Calculated properties

Within r2SCAN, hexagonal MnAl₆Si₂ in P6̄2m, No. 189 is found to have a shear modulus of 51.8 GPa, a Young's modulus of 131 GPa, a transverse contraction ratio of 0.26, a ρ of 3.27 g/cm^3, an incompressibility K of 88.9 GPa and an elastic anisotropy index Aᵁ of 0.21.
Within r2SCAN, monoclinic Ca₂MgPt₂Al₃ in Cm, No. 8 is found to have a shear modulus of 36.9 GPa, a Young's modulus of 92.5 GPa, a transverse contraction ratio of 0.25, a ρ of 5.81 g/cm^3, an incompressibility K of 58.9 GPa and an elastic anisotropy index Aᵁ of 0.76.
Within r2SCAN, LaPdPtIn in P-6m2 is found to have a shear modulus of 33.8 GPa, a Young's modulus of 91.0 GPa, a transverse contraction ratio of 0.34, a ρ of 10.4 g/cm^3, an incompressibility K of 95.6 GPa and an elastic anisotropy index Aᵁ of 0.10.
tetragonal La₂BiSbTe₂ in P4̄m2, No. 115 was studied in r2SCAN+rVV10, where its shear modulus equals 32.3 GPa, its Young's modulus equals 81.7 GPa, its transverse contraction ratio equals 0.27, its ρ equals 7.50 g/cm^3, its incompressibility K equals 57.4 GPa and its elastic anisotropy index Aᵁ equals 0.84.
Within r2SCAN, La3AgAl3 in C2/m is found to have a shear modulus of 19.7 GPa, a Young's modulus of 50.6 GPa, a transverse contraction ratio of 0.28, a ρ of 5.52 g/cm^3, an incompressibility K of 28.6 GPa and an elastic anisotropy index Aᵁ of 4.7.
Within r2SCAN, tetragonal HfTaC₂ in P4/mmm, No. 123 is found to have a shear modulus of 221 GPa and a Young's modulus of 531 GPa. Experimentally, HfTaC2 (alloy, Fm-3m) has a Young's modulus of 523.8 GPa.
monoclinic PdCuAg₄ in C2/m, No. 12 was studied in r2SCAN, where its shear modulus equals 32.7 GPa, its Young's modulus equals 90.1 GPa, its transverse contraction ratio equals 0.38, its ρ equals 10.5 g/cm^3, its incompressibility K equals 122 GPa and its elastic anisotropy index Aᵁ equals 1.8.
ScRhPdSb in F-43m was studied in r2SCAN, where its shear modulus equals 20.6 GPa, its Young's modulus equals 59.1 GPa, its transverse contraction ratio equals 0.43, its ρ equals 9.14 g/cm^3, its incompressibility K equals 147 GPa and its elastic anisotropy index Aᵁ equals 18.
Within r2SCAN+U, monoclinic Pm₇Mn₉O₂₈ in Cm, No. 8 is found to have a shear modulus of 105 GPa and a Young's modulus of 268 GPa.
monoclinic LiAl(NH₂)₄ in P2₁/c, No. 14 was studied in r2SCAN+rVV10, where its shear modulus equals 9.5 GPa, its Young's modulus equals 24.0 GPa, its transverse contraction ratio equals 0.25, its ρ equals 1.39 g/cm^3, its incompressibility K equals 16.3 GPa and its elastic anisotropy index Aᵁ equals 0.94.
Within r2SCAN, Ca3YAs3 in P213 is found to have a shear modulus of 34.6 GPa, a Young's modulus of 85.8 GPa, a transverse contraction ratio of 0.24, a ρ of 4.13 g/cm^3, an incompressibility K of 54.6 GPa and an elastic anisotropy index Aᵁ of 0.28.
Within r2SCAN, trigonal BaCdO₂ in P3₁21, No. 152 is found to have a shear modulus of 18 GPa and a Young's modulus of 50 GPa.
Within r2SCAN+rVV10, orthorhombic Li₂SnSe₃ in Cmc2₁, No. 36 is found to have a shear modulus of 12 GPa and a Young's modulus of 32 GPa.
orthorhombic Ti₆RhIr in Cmmm, No. 65 was studied in r2SCAN, where its shear modulus equals 70.7 GPa, its Young's modulus equals 185 GPa, its transverse contraction ratio equals 0.31, its ρ equals 7.71 g/cm^3, its incompressibility K equals 158 GPa and its elastic anisotropy index Aᵁ equals 0.03.
C6H4CuN5 in P-1 was studied in r2SCAN+rVV10, where its shear modulus equals 11.6 GPa, its Young's modulus equals 30.0 GPa, its transverse contraction ratio equals 0.29, its ρ equals 2.19 g/cm^3, its incompressibility K equals 18.0 GPa and its elastic anisotropy index Aᵁ equals 7.2.
tetragonal Ca₅AgZn₄ in P4/mmm, No. 123 was studied in r2SCAN, where its shear modulus equals 22.0 GPa, its Young's modulus equals 55.2 GPa, its transverse contraction ratio equals 0.25, its ρ equals 3.86 g/cm^3, its incompressibility K equals 37.3 GPa and its elastic anisotropy index Aᵁ equals 0.62.
Within r2SCAN, Hf3Fe2Rh in P4/mmm is found to have a shear modulus of 72.6 GPa, a Young's modulus of 190 GPa, a transverse contraction ratio of 0.31, a ρ of 12.9 g/cm^3, an incompressibility K of 167 GPa and an elastic anisotropy index Aᵁ of 0.07.
orthorhombic VOI in Pmmn, No. 59 was studied in r2SCAN+rVV10, where its shear modulus equals 26 GPa and its Young's modulus equals 65 GPa.
Within r2SCAN, tetragonal WPt₈ in I4/mmm, No. 139 is found to have a shear modulus of 86.7 GPa, a Young's modulus of 236 GPa, a transverse contraction ratio of 0.36, a ρ of 21.1 g/cm^3, an incompressibility K of 281 GPa and an elastic anisotropy index Aᵁ of 0.30.
Within r2SCAN, orthorhombic HoPtGe in Pnma, No. 62 is found to have a shear modulus of 60.6 GPa, a Young's modulus of 158 GPa, a transverse contraction ratio of 0.31, a ρ of 12.6 g/cm^3, an incompressibility K of 134 GPa and an elastic anisotropy index Aᵁ of 0.32.
Within r2SCAN, rhombohedral Y₃Ag₄SnS₈ in R3̄m, No. 166 is found to have a shear modulus of 20.5 GPa, a Young's modulus of 56.0 GPa, a transverse contraction ratio of 0.37, a ρ of 5.25 g/cm^3, an incompressibility K of 68.8 GPa and an elastic anisotropy index Aᵁ of 1.8.
Within r2SCAN+U+rVV10, Cu6FeO8 in Fm-3m is found to have a shear modulus of 39 GPa and a Young's modulus of 109 GPa.
β-NiC₂O₄ was studied in r2SCAN+U, where its shear modulus equals 47.5 GPa, its Young's modulus equals 116 GPa, its transverse contraction ratio equals 0.22, its ρ equals 3.54 g/cm^3, its incompressibility K equals 56.4 GPa and its elastic anisotropy index Aᵁ equals 2.5.
orthorhombic Y₃WO₇ in Cmcm, No. 63 was studied in r2SCAN+U, where its shear modulus equals 69 GPa and its Young's modulus equals 183 GPa.
Within r2SCAN, rhombohedral SrCaAg₄In₂ in R3̄m, No. 166 is found to have a shear modulus of 20.0 GPa, a Young's modulus of 50.8 GPa, a transverse contraction ratio of 0.27, a ρ of 6.78 g/cm^3, an incompressibility K of 24.3 GPa and an elastic anisotropy index Aᵁ of 3.6.
orthorhombic AlIrO₄ in Cmmm, No. 65 was studied in r2SCAN, where its shear modulus equals 130 GPa, its Young's modulus equals 333 GPa, its transverse contraction ratio equals 0.28, its ρ equals 7.96 g/cm^3, its incompressibility K equals 246 GPa and its elastic anisotropy index Aᵁ equals 1.6.
monoclinic Ag₂MnFe₂(PO₄)₃ in C2/c, No. 15 was studied in r2SCAN+U, where its shear modulus equals 48.2 GPa, its Young's modulus equals 129 GPa, its transverse contraction ratio equals 0.33, its ρ equals 4.88 g/cm^3, its incompressibility K equals 127 GPa and its elastic anisotropy index Aᵁ equals 0.33.
cubic Ba₂ScPaO₆ in Fm3̄m, No. 225 was studied in r2SCAN, where its shear modulus equals 72 GPa and its Young's modulus equals 184 GPa.
Within r2SCAN, monoclinic K₂Na₃P₃O₁₀ in C2/c, No. 15 is found to have a shear modulus of 25.2 GPa, a Young's modulus of 63.2 GPa, a transverse contraction ratio of 0.25, a ρ of 2.62 g/cm^3, an incompressibility K of 42.2 GPa and an elastic anisotropy index Aᵁ of 0.69.
Within r2SCAN, monoclinic Ni₃ZnB₂ in C2/m, No. 12 is found to have a shear modulus of 94.8 GPa, a Young's modulus of 248 GPa, a transverse contraction ratio of 0.31, a ρ of 7.93 g/cm^3, an incompressibility K of 215 GPa and an elastic anisotropy index Aᵁ of 0.61. Experiment gives Ni3ZnB2 (C2/m) a Poisson's ratio of 0.29 (ceramic, resonant ultrasound spectroscopy).
trigonal ZrTi₃C₂Se₂ in P3m1, No. 156 was studied in r2SCAN, where its shear modulus equals 122 GPa, its Young's modulus equals 294 GPa, its transverse contraction ratio equals 0.21, its ρ equals 6.09 g/cm^3, its incompressibility K equals 167 GPa and its elastic anisotropy index Aᵁ equals 0.06.
monoclinic Cr₂Zr₂SiO₁₂ in C2/c, No. 15 was studied in r2SCAN, where its shear modulus equals 23 GPa and its Young's modulus equals 59 GPa.